Formula; Symmetry; System; Theory; Remark; Result; experiment
BaAg2Ta2O7; I4/mmm; -; DFT-r2SCAN; -; "convex hull distance ΔE_hull 71 meV atom⁻¹; cohesion energy 6.06 eV/atom; ρ 8.07 g/cm^3; formation enthalpy with spin-orbit coupling -2.425 eV/atom"; -
α-PbO2; Pbcn; -2.4% uniaxial strain along [100]; DFT-r2SCAN; -; average volume per atom 13.8 Å^3/atom; unstrained PbO2 (Pbcn): volume = 13.49 Å³/atom (diffraction)
calcite-type VBO3; R-3c; on the r2SCAN+U structure; G₀W₀@HSE06; -; calculated bandgap 3.59 eV; -
MnGaIrO6; C2/c; -; r2SCAN+U; -; E(VB) − E(VB−1) in the spin channel of the valence-band maximum 0.07 eV; -
C2H9N4O4PS; P-1; -; DFT-HSE06; -; calculated bandgap 4.53 eV; -
CaPd4In; F-43m; -; DFT-r2SCAN; -; "absorption cross section per particle volume (C_abs/V) for a small sphere immersed in water, 400 to 700 nm 19 μm²/μm³; absorption cross section per particle volume (C_abs/V) for a small sphere immersed in water, 700 to 1350 nm 4.0 μm²/μm³"; -
Li4BaN2; I41/amd; -; DFT-r2SCAN; -; "convex hull distance ΔE_hull 0.0 meV atom⁻¹; cohesion energy 3.05 eV/atom; ρ 3.10 g/cm^3"; -
MgGe3S2Se2; R-3m; -; DFT-PBEsol; -; harmonic average of the effective mass of holes over crystal directions 0.222 m0; -
K4IBr2Cl; Imma; -; r2SCAN+rVV10; -; calculated bandgap 4.64 eV; -
Sr3Ag4Sn4; Immm; -; DFT-r2SCAN; -; heat of formation -0.46 eV/atom; -
Ag2In2SeS3; C2; conduction-band electrons; HSE06 + SOC; -; "absolute Seebeck coefficient S(T = 600 K) at doping level N = 1e+18 cm⁻³ -344 uV/K; absolute Seebeck coefficient S(T = 600 K) at doping level N = 1e+19 cm⁻³ -163 uV/K; absolute Seebeck coefficient S(T = 600 K) at doping level N = 1e+20 cm⁻³ -52 uV/K"; -
Ba3NbP3O; Pnma; for T = 600 K; r2SCAN+rVV10; -; "lattice thermal conductivity κ_L in the a direction 1.5 W/m·K; phonon thermal conductivity along b 1.4 W/m·K; κ_L along c 0.92 W/m·K"; -
Tl5ScS4; C2/m; -; r2SCAN+rVV10; -; "convex hull distance ΔE_hull 30 meV atom⁻¹; cohesion energy 3.70 eV/atom; ρ 7.34 g/cm^3; formation enthalpy with spin-orbit coupling -0.812 eV/atom"; -
Sr4Sm4Ga3AlO16; P4mm; -; DFT-HSE06; 4f levels left out; calculated bandgap 3.40 eV; -
LiEuSb; Pnma; -; r2SCAN+rVV10; -; bulk modulus K 39 GPa; -
Mg2VN3; Cmc21; point defect Al(Mg), growth conditions most conducive to defect formation; r2SCAN with HSE06 band edges; -; formation energy for E_F in the middle of the band gap -0.08 eV; -
SrNpF6; Fm-3m; -; DFT-r2SCAN; -; "convex hull distance ΔE_hull 89 meV atom⁻¹; cohesion energy 5.47 eV/atom; ρ 3.78 g/cm^3; formation enthalpy with spin-orbit coupling -4.043 eV/atom"; -
WO3 (tungsten trioxide); P21/c; conduction-band electrons; HSE06 + SOC; -; "absolute Seebeck coefficient S(T = 300 K) at doping level N = 1e+18 cm⁻³ -566 uV/K; absolute Seebeck coefficient S(T = 300 K) at doping level N = 1e+19 cm⁻³ -369 uV/K; absolute Seebeck coefficient S(T = 300 K) at doping level N = 1e+20 cm⁻³ -182 uV/K; absolute Seebeck coefficient S(T = 300 K) at doping level N = 1e+21 cm⁻³ -35 uV/K"; -
ScCrTaO7; Fdd2; -; r2SCAN+rVV10; -; total magnetic moment per atom 0.00 μB per atom; -
Pd (111) coating on rutile-type SnO2 (110); -; -; r2SCAN+rVV10 with HSE06 band edges; -; n-type barrier height 0.32 eV; -
Ti5Mo3Al4N4; P3m1; point defect Ga(Al) (site 3 of 4), 8.33% Ga substitution; DFT-r2SCAN; -; "a 2.973 Å; length of lattice vector c 27.13 Å; ⟨d_NN⟩ (dopant site, 12-fold coordination) 2.871 Å; atomic volume change ΔΩ/Ω_0 0.008 %"; -
TaNiPt; C2/m; +3% biaxial strain in the (001) plane; DFT-r2SCAN; -; "electronic density of states near the Fermi level (within about 0.4 eV) 0.474 states/eV per atom; energy difference ΔE with respect to the unstrained lattice 33.66 meV atom⁻¹; ⟨σ_∥⟩ (tension positive) 11.24 GPa"; -
CdGe2O2Br2; C2/m; -; r2SCAN+rVV10; -; average volume per atom 20.6 Å^3/atom; -
C24H20BNa; I-42m; -; r2SCAN+rVV10; "has imaginary modes; without LO-TO splitting"; highest optical phonon frequency at Γ 3196 1/cm; -